With r2SCAN+rVV10, we obtain for AlPS4 (space group P222) an electron density of states mass of 3.6 m_e, an effective density of conduction states at 300 K of 1.7e+20 per cm³, a distance to the next conduction band of 0.05 eV, a hole mass of 1.9 m_e, a hole density of states mass of 1.9 m_e and an effective density of valence states at 300 K of 6.4e+19 per cm³.

Calculations on ScPt2Cd (space group Fm-3m) with r²SCAN (remark: doubtful: the cell is unstable against strain in DFT) yield an elastic constant C11 of 130.7 GPa, an elastic constant C12 of 162.9 GPa and an elastic constant C44 of 74.12 GPa.

With HSE06, we obtain for K2RuCl2F4 (space group C2/m) a theoretical least direct gap of 2.27 eV.

Calculations on Ba3Cu2Fe2O5Se2 (space group I4/mmm) with r²SCAN yield a mean electron mass of 19.00 m_e.

Experimentally, unstrained LiH (Fm-3m) has an electronic permittivity of 3.61 and a refractive index of 1.9 (prism indices at 436-589 nm extrapolated to infinite wavelength). Calculations on LiH (space group R3m) (-1.5% biaxial strain in the (0001) plane) with r²SCAN yield a lowest optical phonon at the zone centre (negative if imaginary) of 219.0 cm⁻¹, a mean electronic relative permittivity of 3.768, a long-wavelength refractive index (mean over directions) of 1.941 and a birefringence (extraordinary less ordinary index) of 0.026.

Calculations on SrCu2Te2 (space group I4/mmm) with HSE06 yield a theoretical smallest direct gap of 1.225 eV.

With r²SCAN, we obtain for Mo5TeO16 (space group Pma2) a shear modulus of 51 GPa and a Young's modulus of 125 GPa.

Calculations on a (010)-oriented surface of Al4AsP3 (space group Amm2) with r2SCAN+rVV10 yield a surface energy of 1.11 J/m2.

With r²SCAN, we obtain for Ba2AgAu4Zn3 (space group P-4m2) a width of hyperbolic range of 0.00 eV and a mean interband ε2 from 800 to 2500 nm of 31.

In the lab, Si3N4 (P31c) shows a volume of 10.49 Å³/atom (diffraction). Calculations on α-Si3N4 (space group P31c) with the RPA on the volume (on r2SCAN's orbitals) yield a volume by the RPA of 10.51 Å³ per atom.

Calculations on Bi2Ge3O9 (space group P63/m) (-2.4% biaxial strain in the (11-20) plane) with PBEsol+D3 yield a theoretical smallest direct gap of 2.943 eV.

Calculations on BaSiO3 (space group C2/c) with r2SCAN shifted to the HSE06 gap yield an onset of direct absorption at 1 per μm of 7.01 eV, a theoretical onset above band gap of 0.73 eV, an onset of direct absorption at 10 per μm of 7.67 eV, a direct absorption at 589 nm of 0.00 per μm and an efficiency of an ideal solar cell 0.5 μm thick by direct absorption of 0.0 %.

Calculations on the 193Ir Mössbauer effect in Ta2IrAu (space group P4/mmm) with r²SCAN yield an isomer shift against Ir metal (Ir) of 0.97 mm/s.

Calculations on LaThSc2Bi2Sb2 (space group R-3m) with r²SCAN yield a net moment of 0.00 μB/atom.

Calculations on W4Mo (space group I4/m) with r²SCAN yield a resistivity times mean free path along worst axis of 8.90 ×10⁻¹⁶ Ω m².

Calculations on a (111)-oriented surface of Tl2SnCl6 (space group Fm-3m) with r2SCAN+rVV10 yield a surface semilocal ionisation energy of 7.56 eV and a surface semilocal electron affinity of 4.76 eV.

Calculations on Pm-3m CsBr(110) on P-4m2 CdZnTe2(112) [zincblende (110)] with r2SCAN+rVV10 yield a work of separation of 0.266 J/m², a shortest distance across of 2.89 Å and an interface dipole of -1.55 eV.

Calculations on LaZr3N4 (space group P63/mmc) with r²SCAN yield a mean Bader charge (La) of 1.41 e, a mean Bader charge (Zr) of 2.07 e and a mean Bader charge (N) of -1.90 e.

With r²SCAN, we obtain for SrCaSc2O5 (space group P212121) a theoretical band gap of 4.01 eV.

Calculations on a chemically disordered alloy of ZnSe0.927O0.073 (space group F-43m) with HSE06 yield a theoretical band gap with spin-orbit coupling of 1.82 eV, a theoretical gap bowing of 6.93 eV and a bowing with spin-orbit coupling of 7.16 eV.

Calculations on electrons in Au2AsP2 (space group C2/m) with HSE06 + spin-orbit coupling yield a Seebeck coefficient at 900 K (doping 1e+18 per cm³) of -23 μV/K, a Seebeck coefficient at 900 K (doping 1e+19 per cm³) of -45 μV/K and a Seebeck coefficient at 900 K (doping 1e+20 per cm³) of -92 μV/K.

Calculations on a (001)-oriented surface of Co3PtNi2 (space group I41/amd) (15.8 Å thick film) with PBEsol yield a mean distance to the nearest neighbour of 2.462 Å, a distance between the film's outermost nuclei of 14.00 Å and a shortest distance between two atoms of 2.428 Å.

With r²SCAN, we obtain for LaBiRuAlO6 (space group R3) (under 12 GPa pressure) (remark: without LO-TO splitting) a top optical phonon of 782 cm-1.

Calculations on electrons in the conduction band of NaClO4·2H2O (space group P-1) with HSE06 + spin-orbit coupling yield a highest power factor over relaxation time (300 K) of 3.2 ×10¹⁰ W/(m K² s), a highest power factor over relaxation time (600 K) of 8.8 ×10¹⁰ W/(m K² s) and a highest power factor over relaxation time (900 K) of 16 ×10¹⁰ W/(m K² s).